Computed values

Compound & Space group & System & Theory & Remark & Result & measured \\
\hline
monoclinic Sr$_{6}$TeSe$_{5}$ & C2/m & temperature: 300 K & r²SCAN+rVV10 & - & a-axis phonon thermal conductivity κ$_{ph}$ 7.6 W/mK; phonon thermal conductivity along b 6.8 W/mK; phonon thermal conductivity parallel to c 7.7 W/mK & - \\
O1-NiO2 & P-3m1 & at 300 K & r²SCAN+U+rVV10 & - & κ$_{lat}$ 280 W/mK; phonon thermal conductivity of the isotopically pure crystal 340 W/mK; lattice thermal conductivity κ$_{L}$ for 100 nm grains 96 W/mK; lattice thermal diffusivity (D$_{lat}$) 100 mm²/s; C$_{V}$/V 2.78 MJ/(m³ K); C$_{v}$-weighted anharmonic phonon linewidth as % of frequency 0.17 & - \\
spinel Y$_{2}$MgSe$_{4}$ & - & temperature: 600 K & r²SCAN+rVV10 & - & κ$_{lat}$ 2.8 W/mK; phonon thermal conductivity of the isotopically pure crystal 2.8 W/mK; lattice thermal conductivity κ$_{L}$ for 100 nm grains 1.8 W/mK; lattice thermal diffusivity (D$_{lat}$) 1.9 mm²/s; C$_{V}$/V 1.47 MJ/(m³ K); C$_{v}$-weighted anharmonic phonon linewidth as % of frequency 2.8 & - \\
cubic magnesium hafnium oxide (Mg$_{2}$HfO$_{4}$) & Fd$\bar{3}$m & temperature: 600 K & r²SCAN & - & κ$_{lat}$ 9.3 W/mK; phonon thermal conductivity of the isotopically pure crystal 9.3 W/mK; lattice thermal conductivity κ$_{L}$ for 100 nm grains 5.8 W/mK; lattice thermal diffusivity (D$_{lat}$) 2.8 mm²/s; C$_{V}$/V 3.36 MJ/(m³ K); C$_{v}$-weighted anharmonic phonon linewidth as % of frequency 3.7 & - \\
rhombohedral Sr$_{6}$InCr(BO$_{3}$)$_{6}$ & R$\bar{3}$ & temperature: 300 K & r²SCAN+U & - & a-axis phonon thermal conductivity κ$_{ph}$ 2.6 W/mK; phonon thermal conductivity along b 2.6 W/mK; phonon thermal conductivity parallel to c 3.1 W/mK & - \\
rhombohedral MnPSe$_{3}$ & R$\bar{3}$ & temperature: 300 K & r²SCAN+rVV10 & - & κ$_{lat}$ 3.1 W/mK; phonon thermal conductivity of the isotopically pure crystal 3.1 W/mK; lattice thermal conductivity κ$_{L}$ for 100 nm grains 2.1 W/mK; lattice thermal diffusivity (D$_{lat}$) 1.9 mm²/s; C$_{V}$/V 1.62 MJ/(m³ K); C$_{v}$-weighted anharmonic phonon linewidth as % of frequency 1.7 & thermal conductivity 7 W/(m K) (single crystal, in the basal plane, 295 K, steady-state heater and two thermocouples) \\
tetragonal MnFe$_{4}$SiB$_{2}$ & I4/mcm & temperature: 300 K & r²SCAN & metallic, and in good metals electrons carry most of the heat; the lattice part leaves out scattering by electrons, so may be too high & κ$_{lat}$ 16 W/mK; phonon thermal conductivity of the isotopically pure crystal 17 W/mK; lattice thermal conductivity κ$_{L}$ for 100 nm grains 10 W/mK; lattice thermal diffusivity (D$_{lat}$) 4.8 mm²/s; C$_{V}$/V 3.39 MJ/(m³ K); C$_{v}$-weighted anharmonic phonon linewidth as % of frequency 0.49 & - \\
chalcopyrite NaPN2 & I-42d & at 300 K & r²SCAN & - & a-axis phonon thermal conductivity κ$_{ph}$ 18 W/mK; phonon thermal conductivity along b 18 W/mK; phonon thermal conductivity parallel to c 17 W/mK & - \\
triclinic ordered Hf$_{0.875}$Zr$_{0.125}$O$_{2}$ & P$\bar{1}$ & temperature: 600 K & r²SCAN & - & a-axis phonon thermal conductivity κ$_{ph}$ 5.0 W/mK; phonon thermal conductivity along b 5.2 W/mK; phonon thermal conductivity parallel to c 4.7 W/mK & - \\
trigonal AlSiTe$_{3}$ & P$\bar{3}$1m & temperature: 300 K & r²SCAN+rVV10 & - & a-axis phonon thermal conductivity κ$_{ph}$ 6.5 W/mK; phonon thermal conductivity along b 6.5 W/mK; phonon thermal conductivity parallel to c 1.1 W/mK & - \\
ZrOS & P213 & at 600 K & r²SCAN & - & κ$_{lat}$ 4.4 W/mK; phonon thermal conductivity of the isotopically pure crystal 4.5 W/mK; lattice thermal conductivity κ$_{L}$ for 100 nm grains 3.5 W/mK; lattice thermal diffusivity (D$_{lat}$) 1.8 mm²/s; C$_{V}$/V 2.52 MJ/(m³ K); C$_{v}$-weighted anharmonic phonon linewidth as % of frequency 1.8 & - \\
orthorhombic ordered Ga$_{0.2}$Al$_{0.8}$Sb & Imm2 & temperature: 300 K & r²SCAN+rVV10 & - & a-axis phonon thermal conductivity κ$_{ph}$ 42 W/mK; phonon thermal conductivity along b 33 W/mK; phonon thermal conductivity parallel to c 37 W/mK & - \\
half-Heusler ScNiSb & - & temperature: 300 K & r²SCAN & - & κ$_{lat}$ 14 W/mK; phonon thermal conductivity of the isotopically pure crystal 15 W/mK; lattice thermal conductivity κ$_{L}$ for 100 nm grains 8.7 W/mK; lattice thermal diffusivity (D$_{lat}$) 7.0 mm²/s; C$_{V}$/V 2.07 MJ/(m³ K); C$_{v}$-weighted anharmonic phonon linewidth as % of frequency 0.47 & thermal conductivity 8.1 W/(m K) (295 K, measured total) \\
Cu2ZnSiTe2S2 & C2 & at 300 K & r²SCAN & - & a-axis phonon thermal conductivity κ$_{ph}$ 6.0 W/mK; phonon thermal conductivity along b 5.8 W/mK; phonon thermal conductivity parallel to c 6.0 W/mK & - \\
orthorhombic Cu(IO$_{3}$)(OH) & Pnma & temperature: 300 K & r²SCAN+rVV10 & - & a-axis phonon thermal conductivity κ$_{ph}$ 2.9 W/mK; phonon thermal conductivity along b 5.0 W/mK; phonon thermal conductivity parallel to c 2.0 W/mK & - \\
Ba2MoO5 & Pna21 & at 300 K & r²SCAN & - & κ$_{lat}$ 1.4 W/mK; phonon thermal conductivity of the isotopically pure crystal 1.4 W/mK; lattice thermal conductivity κ$_{L}$ for 100 nm grains 1.2 W/mK; lattice thermal diffusivity (D$_{lat}$) 0.63 mm²/s; C$_{V}$/V 2.16 MJ/(m³ K); C$_{v}$-weighted anharmonic phonon linewidth as % of frequency 3.6 & - \\
trigonal silver platinum iridium oxide (AgPtIrO$_{6}$) & P$\bar{3}$1c & temperature: 300 K & r²SCAN & metallic, and in good metals electrons carry most of the heat; the lattice part leaves out scattering by electrons, so may be too high & κ$_{lat}$ 9.9 W/mK; phonon thermal conductivity of the isotopically pure crystal 10 W/mK; lattice thermal conductivity κ$_{L}$ for 100 nm grains 6.5 W/mK; lattice thermal diffusivity (D$_{lat}$) 3.8 mm²/s; C$_{V}$/V 2.62 MJ/(m³ K); C$_{v}$-weighted anharmonic phonon linewidth as % of frequency 1.5 & - \\
tetragonal barium silver platinum oxide (Ba$_{2}$AgPtO$_{6}$) & I4/m & temperature: 300 K & r²SCAN & - & a-axis phonon thermal conductivity κ$_{ph}$ 1.9 W/mK; phonon thermal conductivity along b 1.9 W/mK; phonon thermal conductivity parallel to c 1.4 W/mK & - \\
tetragonal Cd$_{2}$OSe & I$\bar{4}$2d & temperature: 300 K & r²SCAN & - & a-axis phonon thermal conductivity κ$_{ph}$ 3.3 W/mK; phonon thermal conductivity along b 3.3 W/mK; phonon thermal conductivity parallel to c 3.1 W/mK & - \\
murdochite-type Ni$_{6}$MnO$_{8}$ & - & temperature: 300 K & r²SCAN+U & - & κ$_{lat}$ 17 W/mK; phonon thermal conductivity of the isotopically pure crystal 17 W/mK; lattice thermal conductivity κ$_{L}$ for 100 nm grains 7.7 W/mK; lattice thermal diffusivity (D$_{lat}$) 5.0 mm²/s; C$_{V}$/V 3.35 MJ/(m³ K); C$_{v}$-weighted anharmonic phonon linewidth as % of frequency 1.6 & - \\
BaNi2(PO4)2 & R-3 & at 600 K & r²SCAN+U & - & a-axis phonon thermal conductivity κ$_{ph}$ 3.2 W/mK; phonon thermal conductivity along b 3.2 W/mK; phonon thermal conductivity parallel to c 1.5 W/mK & - \\
trigonal Nd$_{2}$O$_{2}$S & P$\bar{3}$m1 & temperature: 600 K & r²SCAN & - & κ$_{lat}$ 6.6 W/mK; phonon thermal conductivity of the isotopically pure crystal 6.7 W/mK; lattice thermal conductivity κ$_{L}$ for 100 nm grains 4.4 W/mK; lattice thermal diffusivity (D$_{lat}$) 3.1 mm²/s; C$_{V}$/V 2.13 MJ/(m³ K); C$_{v}$-weighted anharmonic phonon linewidth as % of frequency 2.8 & - \\
orthorhombic rubidium palladium selenide (Rb$_{2}$PdSe$_{2}$) & Immm & temperature: 300 K & r²SCAN+rVV10 & - & κ$_{lat}$ 2.5 W/mK; phonon thermal conductivity of the isotopically pure crystal 2.5 W/mK; lattice thermal conductivity κ$_{L}$ for 100 nm grains 1.8 W/mK; lattice thermal diffusivity (D$_{lat}$) 1.8 mm²/s; C$_{V}$/V 1.39 MJ/(m³ K); C$_{v}$-weighted anharmonic phonon linewidth as % of frequency 2.0 & - \\
rhombohedral ZnInAsTe & R3m & temperature: 600 K & r²SCAN+rVV10 & - & κ$_{lat}$ 5.4 W/mK; phonon thermal conductivity of the isotopically pure crystal 5.4 W/mK; lattice thermal conductivity κ$_{L}$ for 100 nm grains 2.9 W/mK; lattice thermal diffusivity (D$_{lat}$) 3.7 mm²/s; C$_{V}$/V 1.45 MJ/(m³ K); C$_{v}$-weighted anharmonic phonon linewidth as % of frequency 3.9 & - \\